DFT results

Compound, Space group, System, Functional, Remark, Volume [Å³/atom], measured
Cs3Ge2I4Br3, Immm, -, r2SCAN+rVV10, -, 40.2, -
Cu2ZnSnS4, Pm, -, DFT (PBEsol), -, 19.5, "Cu2ZnSnS4 (I-4): volume 20.02 Å³/atom (293 K, diffraction)"
Ca3MoO6, R-3, -, r2SCAN meta-GGA, -, 13.8, -
CaEu3Sn8, P-3m1, -, HISS, doubtful: it relaxed to a cell whose proportions differ from the given one's by over 8%, 31.7, -
Ca2AlGeP, P2_1/m, -, r2SCAN meta-GGA, -, 23.8, -
Y3TiO, Pm-3m, -, MACE-MPA-0 (machine-learned potential), -, 22.2, -
Sr3AlPO3, P63/mmc, -, r2SCAN+D4, -, 21.4, -
CrB-type VB, Cmcm, -2.4% uniaxial strain along [010], HISS, -, 8.5, unstrained VB (Cmcm): volume 9.43 Å³/atom (diffraction)
ScRuNiGa, F-43m, -, HSE06 hybrid DFT, -, 14.1, -
CuPtCo2O4, P2/c, at 2 GPa, MACE-MPA-0 (machine-learned potential), -, 10.5, -
SrCa5Te6, C2/m, -, DFT (PBEsol), -, 32.0, -
Mg4SnSe2Te3, R3m, "(0001) biaxial strain, ε = -2%", PET-OMat-S (machine-learned potential), -, 24.8, -